{"compound": "orthorhombic SrAl2SiO3N2", "space_group": "P212121", "system": "at T = 300 K", "method": "r2SCAN meta-GGA", "grain-interior phonon thermal conductivity parallel to a at 100 nm grain size [W m⁻¹ K⁻¹]": 2.6, "b-axis lattice thermal conductivity of a single 100 nm grain [W m⁻¹ K⁻¹]": 2.6, "lattice thermal conductivity along the c axis within a single 100 nm grain [W m⁻¹ K⁻¹]": 1.9}
{"compound": "tetragonal Mg2NiF6", "space_group": "P42/mnm", "method": "r2SCAN+U", "average vibrational frequency of the magnesium atoms [cm-1]": 349, "average vibrational frequency of the nickel atoms [cm-1]": 238, "average vibrational frequency of the fluorine atoms [cm-1]": 316}
{"compound": "monoclinic TlHgBr3", "space_group": "P21/m", "method": "r2SCAN+rVV10", "thallium electric field gradient (Vzz) [×10²¹ V/m²]": 5.56, "electric field gradient asymmetry η at the thallium nucleus": 0.42}
{"compound": "Ba2MgBi2", "space_group": "Cmc21", "system": "(110) surface, 9.6 Å film", "method": "HSE06 hybrid DFT", "surface energy γ [J/m^2]": 0.63}
{"compound": "monoclinic Cs6H2Br3Cl", "space_group": "C2/m", "method": "r2SCAN+rVV10", "hydrogen electric field gradient (Vzz) [×10²¹ V/m²]": -0.012, "electric field gradient asymmetry η at the hydrogen nucleus": 0.27, "magnitude of the H quadrupole coupling constant [MHz]": 0.0008, "highest nuclear quadrupole resonance frequency of hydrogen [MHz]": 0.0007, "chlorine electric field gradient (Vzz) [×10²¹ V/m²]": -0.53, "electric field gradient asymmetry η at the chlorine nucleus": 0.17}
{"compound": "tetragonal Sc2ZrGa4", "space_group": "I4/mmm", "method": "r2SCAN meta-GGA", "number of 4p electrons per gallium atom in filled states": 2.3, "band center ε_4p − EF of occupied Ga states [eV]": -2.83}
{"compound": "rhombohedral FePt2Sn4", "space_group": "R-3m", "method": "r2SCAN + SOC", "mL(Fe) with spins along the a direction [μ_B]": 0.064, "mL(Pt) with spins along the a direction [μ_B]": 0.007}
{"compound": "TlMnAsI6", "space_group": "P312", "system": "(11-20) surface, 11.0 Å film", "method": "r2SCAN meta-GGA", "maximum local spin moment [μ_B]": 4.415}
{"compound": "tetragonal Sr5In2Ge", "space_group": "I4/mcm", "method": "r2SCAN meta-GGA", "number of 4p electrons per germanium atom in filled states": 4.2, "band center ε_4p − EF of occupied Ge states [eV]": -1.11}
{"compound": "monoclinic AgBiS2", "space_group": "C2/c", "system": "temperature: 300", "experiment": "AgBiS2 (alloy, Fm-3m): thermal conductivity = 0.68 W/(m K) (298 K, less the electrons' part)", "method": "Boltzmann equation in the hybrid HSE06", "HSE06 lattice thermal conductivity κ_lat at room temperature, averaged over x, y and z [W m⁻¹ K⁻¹]": 0.66, "lowest directional lattice thermal conductivity at room temperature from the Boltzmann transport equation with HSE06 [W m⁻¹ K⁻¹]": 0.54, "ratio of maximum to minimum directional lattice thermal conductivity at room temperature from the Boltzmann transport equation with HSE06": 1.61, "average phonon linewidth as a percentage of frequency at room temperature from a BTE calculation at the HSE06 level [%]": 5.50, "off-diagonal fraction κOD/κL at room temperature from phonon Boltzmann transport at the HSE06 level [%]": 28.00}
{"compound": "monoclinic Ca7CuPt2O12", "space_group": "C2", "method": "r2SCAN meta-GGA", "elastic modulus c11 [GPa]": 192, "elastic modulus c12 [GPa]": 97.6, "elastic modulus c13 [GPa]": 73.9, "elastic modulus c22 [GPa]": 170, "elastic modulus c23 [GPa]": 67.2, "elastic modulus c33 [GPa]": 226}
{"compound": "Cd4TeSe3", "space_group": "P-43m", "method": "r2SCAN+rVV10", "ρ_calc [g/cm³]": 5.65, "formation energy with respect to competing phases [meV atom⁻¹]": 11, "cohesive energy per atom [eV per atom]": 2.64}